Mn2Fe3Al3 intermetallic in Pmmm, no. 47 by r2SCAN meta-GGA => cell volume per atom 12.8 A^3/atom
scandium carbide Sc2C in P-3m1, no. 164, under biaxial strain of -2.25% in the (0001) plane by GGA-PBEsol => cell volume per atom 16.8 A^3/atom
chromium tin sulfide Cr4SnS8 in F-43m, no. 216 by r2SCAN meta-GGA => cell volume per atom 19.7 A^3/atom
LuY4 intermetallic in I4/m, no. 87 by GGA-PBEsol => cell volume per atom 30.1 A^3/atom
CeCoGeH in P4/nmm by r2SCAN meta-GGA => cell volume per atom 15.4 A^3/atom [expt.: volume = 15.78 Å³/atom (diffraction)]
cubic BAs in F-43m, no. 216, ε_[110] = -0.8%, uniaxial by DFT-LDA => cell volume per atom 13.2 A^3/atom [expt.: unstrained BAs (F-43m): volume = 13.63 Å³/atom (diffraction)]
KAgSO4 in P63, no. 173 by r2SCAN meta-GGA => cell volume per atom 16.2 A^3/atom
Sc6SeO12 in R-3, no. 148 by r2SCAN meta-GGA => cell volume per atom 10.9 A^3/atom